{"formula": "Mg4RhBi", "sg": "C2/c", "xc": "DFT-r2SCAN", "unscreened Drude plasma energy [eV]": 2.43, "smallest principal Drude plasma energy ħω_p [eV]": 1.85, "energy of the lowest-lying plasmon [eV]": 11.01, "solar absorptance αs (opaque) [%]": 49, "T_vis of a 10 nm film [%]": 26, "spectral width of the hyperbolic regime [eV]": 0.00}
{"formula": "xenotime YPO4", "xc": "DFT-HSE06", "calculated bandgap [eV]": 7.8, "expt.": "optical gap = 8.55 eV (powder, 7 K, exciton peak in VUV luminescence excitation spectrum)"}
{"formula": "NdSb", "sg": "P4/mmm", "xc": "r2SCAN+rVV10", "mean interband ε″ (800–2500 nm)": 24}
{"formula": "Sn2O3", "sg": "R-3", "xc": "r2SCAN+rVV10", "shortest Sn–O bond length [Å]": 2.06}
{"formula": "cubic BN", "case": "[001] axis strained by +2%, remaining dimensions unchanged", "xc": "DFT (LDA)", "one-third of the trace of the high-frequency dielectric tensor": 4.552, "directionally averaged long-wavelength refractive index": 2.134, "signed birefringence (nε − nω)": 0.022, "expt.": "unstrained BN (cubic, F-43m): electronic permittivity = 4.5 (300 K); unstrained BN (hexagonal layered (hBN), P63/mmc): size of the birefringence = 0.9 (single crystal, at 250 nm, optically negative, imaging spectroscopic ellipsometry); unstrained BN (zincblende, F-43m): refractive index = 2.117 (visible range)"}
{"formula": "cubic Rb2LiMoF6", "sg": "Fm-3m", "xc": "HISS", "lowest optical phonon frequency at Γ (imaginary shown as negative) [cm-1]": 95.34}
{"formula": "hexagonal Mg3Rh3Zn2B", "sg": "P-62m", "xc": "DFT-r2SCAN", "V/N [Å³/atom]": 14}
{"formula": "6H-CaAlSi", "xc": "DFT-r2SCAN", "C_abs/V of a small sphere in water (400–700 nm) [μm²/μm³]": 14, "C_abs/V of a small sphere in water (700–1350 nm) [μm²/μm³]": 9.3}
{"formula": "HfS3", "sg": "P21/m", "case": "Ir substituting for Hf, 25% Ir", "xc": "r2SCAN+D3(BJ)", "cell parameter a [Å]": 5.112, "lattice parameter b [Å]": 3.558, "c [Å]": 9.124, "mean dopant–neighbour distance over the 8 closest atoms [Å]": 2.613, "per-atom volume change ΔV/V0 [%]": 0.744}
{"formula": "tetragonal BaSe3", "sg": "P-421m", "case": "barium monovacancy", "xc": "r2SCAN+rVV10 with HSE06 band edges", "remark": "further charges may be stable", "transition level ε(0/2-) measured from the VBM [eV]": 0.51, "transition level ε(0/2-) measured down from the CBM [eV]": 1.41}
{"formula": "cubic Mo6SiAs", "sg": "Pm-3", "xc": "LAK", "V/N [Å³/atom]": 15}
{"formula": "anti-CdI2-type Ta2C", "xc": "DFT-r2SCAN", "density of states N(E) averaged over approximately EF ± 0.2 eV [states/eV per atom]": 0.232}
{"formula": "ilmenite-type LiNbO3", "sg": "R-3", "case": "Ho on Li's site, in the growth that favours it most", "xc": "r2SCAN with HSE06 band edges", "remark": "further charges may be stable", "formation energy (charge +2, Fermi level at VBM) [eV]": -6.93}
{"formula": "tetragonal Ba2PdCu3Sb4", "sg": "P-4m2", "xc": "DFT-r2SCAN", "volumetric mass density [g/cm³]": 7.36}
{"formula": "β-HfNBr", "xc": "r2SCAN+rVV10", "remark": "without LO-TO splitting", "highest phonon wavenumber at q = 0 (without LO–TO splitting) [cm-1]": 615}
{"formula": "(130) orthorhombic Cs3SI surface", "sg": "Cmcm", "xc": "DFT-r2SCAN", "surface IP [eV]": 3.2}